DFT results

Q: What does r2SCAN+rVV10 with HSE06 band edges give for a F atom occupying a Se lattice site in 3R-indium monoselenide (Wyckoff site 3a, (x, y, z) = (0, 0, 0.28), atomic chemical potentials minimizing the defect formation energy) (remark: further charges may be stable)?
A: The formation energy (charge +1, Fermi level at VBM) is 0.51 eV, the formation energy (charge 0, Fermi level at VBM) is 1.38 eV and the formation energy (charge -1, Fermi level at VBM) is 2.16 eV.

Experiment gives BaF2 (Fm-3m) a density of 4.886 g/cm³ (fluorite, 298 K, X-ray density).
Q: What does r2SCAN+U give for cubic barium fluoride in Fm-3m?
A: The theoretical density is 4.90 g/cm^3.

Q: What does r2SCAN+rVV10 give for Ima2 Ca2Ga2O5(010) on F-43m ZnS(110)?
A: The W_sep is 1.22 J m-2, the smallest cross-interface atomic separation is 1.96 Å and the interface dipole is -0.82 eV.

Task: estimate the r2SCAN meta-GGA result for orthorhombic La3MgIr2 in Ibam.
Answer: V_zz at the Mg nucleus -3.50 ×10²¹ V/m², η_Q(Mg) 0.09, Mg quadrupolar coupling constant C_Q (absolute value) 16.8 MHz and Mg NQR frequency ν_NQR (highest line) 5.04 MHz

Task: estimate the HSE06 hybrid DFT result for monoclinic Tl2CaF8 in C2/m.
Answer: calculated minimum direct band gap 4.91 eV, calculated band gap including spin-orbit coupling 4.83 eV and calculated min. direct gap (incl. SOC) 4.90 eV

Q: What does r2SCAN+U give for monoclinic CoGa2O5 in C2/m?
A: The theoretical density is 5.55 g/cm^3 and the energy above the lowest-energy combination of other phases is 65 meV/atom.

Q: What does r2SCAN+U+rVV10 give for monoclinic KAgMn2Br6 in C2/c?
A: The number of 4p electrons per bromine atom in filled states is 5.6 and the DOS-weighted average of E − E_VBM over occupied Br 4p states is -2.04 eV.

Q: What does HSE06+SOC give for orthorhombic Sr2Bi3 in Pnna?
A: The undoped conductivity σ divided by scattering time τ at 300 K is 130 ×10¹⁸ per Ω m s, the undoped conductivity σ divided by scattering time τ at 600 K is 130 ×10¹⁸ per Ω m s and the undoped conductivity σ divided by scattering time τ at 900 K is 130 ×10¹⁸ per Ω m s.

Q: What does r2SCAN+rVV10 give for Sr6As3N in P21/c?
A: The energy above hull (E_hull) is 64 meV/atom, the crystal binding energy relative to isolated atoms is 3.75 eV/atom and the theoretical density is 4.18 g/cm^3.

Task: estimate the r2SCAN meta-GGA result for orthorhombic bismuth dioxide in Pnna (remark: has imaginary modes).
Answer: electronic contribution to the dielectric constant 6.25, refraction index 2.50, birefringence 0.169, below-gap reflectance 0.184, electronic part of the polarisability (α_el) 6.79 Å³ per formula unit and frequency of the highest polar LO mode 651 cm^-1

Experiment gives SiC (phase not stated) a formation enthalpy of -65.3 kJ/mol, or -0.338 eV/atom (298 K, marked uncertain).
Q: What does optB88-vdW give for rock-salt silicon carbide in Fm-3m (remark: doubtful: it includes the strain energy of another functional's geometry)?
A: The formation enthalpy is 0.52 eV/atom.

Experiment gives NbSe2 (P-6m2) a volume of 21.56 Å³/atom (diffraction).
Q: What does rev-vdW-DF2 give for monoclinic niobium diselenide in C2/m?
A: The mean atomic volume is 21.5 Å^3/atom.